{"compound": "TiNiPtCu", "space_group": "No. 47", "system": "under 6 GPa pressure", "method": "r²SCAN", "lattice parameter a [Å]": 3.614, "unit-cell parameter b [Å]": 3.682, "c lattice constant [Å]": 3.838, "D_calc [g cm⁻³]": 11.87, "nearest-neighbor distance averaged over all atoms [Å]": 2.580, "mean distance d_avg of the 12 nearest atoms from the Ni site [Å]": 2.625}
{"compound": "wurtzite aluminum nitride", "experimental value": "a = 3.114, c = 4.986 Å (2H)", "method": "r2SCAN+rVV10", "lattice parameter a [Å]": 3.103, "c lattice constant [Å]": 4.972}
{"compound": "Mg2Hg2S3Se", "space_group": "No. 160", "system": "(11-20) biaxial strain, ε = -1%", "method": "HSE", "lattice parameter a [Å]": 4.129, "c lattice constant [Å]": 40.03, "D_calc [g cm⁻³]": 5.218, "nearest-neighbor distance averaged over all atoms [Å]": 2.497, "shortest Mg–neighbor distance in the first coordination shell [Å]": 2.444, "first-shell Mg bond distance (max.) [Å]": 2.572}
{"compound": "SnSb2Te4", "space_group": "R-3m", "experimental value": "a = 4.304, c = 41.739 Å (trigonal layered R-3m, 300 K, hexagonal setting, powder X-ray diffraction), density = 6.493 g/cm³ (trigonal, calculated from lattice parameters)", "method": "r2SCAN+rVV10", "lattice parameter a [Å]": 4.337, "c lattice constant [Å]": 41.87, "D_calc [g cm⁻³]": 6.373, "nearest-neighbor distance averaged over all atoms [Å]": 3.059}
{"compound": "Mg4NiCu2", "space_group": "No. 166", "system": "point defect Fe_Ni, 1/4 substitution", "method": "r²SCAN", "lattice parameter a [Å]": 4.383, "c lattice constant [Å]": 21.13, "avg. dopant–NN distance (14 neighbors) [Å]": 2.848, "ΔV/V (per-atom volumes) [%]": 1.026}
{"compound": "T′-neodymium cuprate", "space_group": "No. 139", "experimental value": "a = 3.934 Å (T', single crystal)", "method": "r2SCANh", "lattice parameter a [Å]": 3.944, "c lattice constant [Å]": 12.234}
{"compound": "LaAg3Sb2", "space_group": "No. 164", "method": "GGA-PBEsol", "lattice parameter a [Å]": 4.629, "c lattice constant [Å]": 7.336, "D_calc [g cm⁻³]": 8.613, "nearest-neighbor distance averaged over all atoms [Å]": 2.872}
{"compound": "LiCdPSe4", "space_group": "I-4", "method": "r²SCAN", "lattice parameter a [Å]": 6.272, "c lattice constant [Å]": 9.682, "D_calc [g cm⁻³]": 4.065, "nearest-neighbor distance averaged over all atoms [Å]": 2.326}